According to MN15, Nb2TaBa4LiO12 in I4/mmm (constrained to the LiSr4TaNb2O12 lattice) has a calculated smallest valence-to-conduction band gap at the same k-point of 5.882 eV.
At the HSE06 level, BeHg3Te4 in R3m shows a calculated smallest valence-to-conduction band gap at the same k-point of 0.466 eV.
According to rVV10, C22H18O2 in P-1 (at 0.5 GPa) has a calculated smallest valence-to-conduction band gap at the same k-point of 1.976 eV.
At the HSE12 level, chalcopyrite BeGeN2(110) surface (thickness t = 5.9 Å) shows a calculated smallest valence-to-conduction band gap at the same k-point of 3.866 eV. Experiment gives bulk BeGeN2 (Pmc21) a band gap of 4.9 eV (powder, diffuse reflectance).
According to HSE06, ordered Ga0.2Al0.8P0.4Sb0.5As0.1 in C2 (biaxial ε_∥ = +1%, (001) plane) has a calculated smallest valence-to-conduction band gap at the same k-point of 1.348 eV, a strain energy per atom of 1.621 meV/atom and a mean in-plane normal stress in the tension-positive convention of 1.085 GPa.
At the mTASK level, CsLiHgTe2 in I-4m2 shows a calculated smallest valence-to-conduction band gap at the same k-point of 1.783 eV.
According to HSE06, Zn5S2SeTe2 in Cm (+1% biaxial strain in the (001) plane) has a calculated smallest valence-to-conduction band gap at the same k-point of 1.960 eV, a strain energy per atom of 1.406 meV/atom and a mean in-plane normal stress in the tension-positive convention of 0.932 GPa.
According to LDA, WBaO4 in I41/amd has a calculated smallest valence-to-conduction band gap at the same k-point of 4.584 eV.
At the GW (G0W0@PBE) level, h-BN in P63/mmc (-1.2% uniaxial deformation along [1-100]) shows a calculated smallest valence-to-conduction band gap at the same k-point of 5.171 eV. As measured, BN (hexagonal (h-BN), P63/mmc) has a smallest direct gap of 6.4 eV (film, 300 K, photocurrent spectroscopy).
According to HSE06+D3, C8H2Cl4O4 in C2/m (at 4.5 GPa) has a calculated smallest valence-to-conduction band gap at the same k-point of 4.302 eV.
According to TASK, ordered Rb0.5Li0.5Br in Immm has a calculated smallest valence-to-conduction band gap at the same k-point of 7.449 eV.
At the r²SCAN+rVV10 level, ordered BiSn0.5Ge0.5SbTe4 in Pm shows a calculated smallest valence-to-conduction band gap at the same k-point of 0.593 eV.